DFT results

| compound | space group | system | theory | remark | average volume per atom [A^3/atom] | experiment |
|---|---|---|---|---|---|---|
| Nb₂CoSi₂ | Immm, orthorhombic | - | DFT (PBEsol) | doubtful: it relaxed to a cell whose proportions differ from the given one's by over 8% | 13.9 | - |
| ScCu₄Cd | F4̄3m, cubic | -1.2% biaxial strain parallel to (110) | hybrid DFT (HSE06) | - | 14.5 | - |
| Ca₃HfO₅ | P2₁/c, monoclinic | - | DFT (r2SCAN) | - | 13.5 | - |
| Fe₂Si (diiron silicide) | P3̄m1, trigonal | -0.5% biaxial strain parallel to (0001) | HISS | doubtful | 11.8 | - |
| Sc₃Co | P6₃/mmc, hexagonal | - | DFT (PBEsol) | - | 18.5 | - |
| Ba₂NiGa | R3m, rhombohedral | - | r²SCAN+rVV10 | - | 35.1 | - |
| ScGeNO₂ | Imma, orthorhombic | - | DFT (r2SCAN) | - | 10.1 | - |
| La₂Te₅O₁₃ | P1̄, triclinic | - | r²SCAN+rVV10 | - | 16.5 | - |
| TiTaRhAu | P4mm | - | DFT (r2SCAN) | - | 16.3 | - |
| Mo2O4(SO4) | P21 | - | r²SCAN+U | - | 14.2 | - |
| MgCu₂GeTe₄ | Amm2, orthorhombic | - | PET-OMat-S (machine-learned potential) | - | 29.4 | - |
| Pt₇In | Fm3̄m, cubic | - | DFT (PBEsol) | - | 15.5 | - |
| Pd₆Al₂Ge | P4₂/mnm, tetragonal | - | DFT (r2SCAN) | - | 14.5 | - |
| LaIr₂Al₂ | P4/nmm, tetragonal | - | DFT (r2SCAN) | - | 18.9 | - |
| PtSiSb₂ | P4/mmm, tetragonal | - | r²SCAN+rVV10 | - | 22.8 | - |
| HgAs₂O₆ | P3̄1m, trigonal | - | DFT (r2SCAN) | - | 11.5 | volume = 11.28 Å³/atom (293 K, diffraction) |
| Co₄Al | C2/m, monoclinic | - | DFT (PBEsol) | - | 11.0 | - |
| C6H3B3F9K3 | P-1 | - | r²SCAN+rVV10 | - | 12.6 | volume = 13.35 Å³/atom (173 K, diffraction) |
| TiTa₂C₃ | Immm, orthorhombic | - | DFT (r2SCAN) | - | 10.8 | - |
| V3GeC | Cmcm | - | DFT (r2SCAN) | - | 11.9 | - |
| B₂NP | P4̄m2, tetragonal | under 6 GPa pressure | DFT (PBEsol) | - | 8.3 | - |
| CsKGeSeS₂ | C2/m, monoclinic | - | r²SCAN+rVV10 | - | 31.3 | - |
| Tl₂Se₅ | I4/m, tetragonal | - | DFT (r2SCAN) | - | 29.3 | - |
| PbCdS₂ | P3m1, trigonal | - | DFT (LDA) | - | 28.3 | - |
| Li2InGaSe4 | I-4 | - | DFT (r2SCAN) | - | 24.8 | - |
| Li₂Mg₂TlGaO₆ | C2, monoclinic | +0.75% biaxial strain parallel to (001) | DFT (r2SCAN) | - | 10.0 | - |
| CuIn | P6/mmm, hexagonal | - | SOGGA | - | 17.8 | - |
| Al4CO4 | Cmc21 | +1% biaxial strain in the (001) plane | hybrid DFT (HSE06) | - | 12.5 | unstrained Al4CO4 (Cmc21): volume = 12.46 Å³/atom (diffraction) |
| Ba₂TeI₂ | R3̄m, rhombohedral | - | HSE06+D3 | - | 45.5 | - |
| LaPdSi | P-6m2 | - | hybrid DFT (HSE06) | - | 22.5 | - |
| BaSr2AlO | P4/mmm | - | r²SCAN+rVV10 | - | 28.9 | - |
| MnInPaO6 | P312 | - | r²SCAN+U | - | 12.3 | - |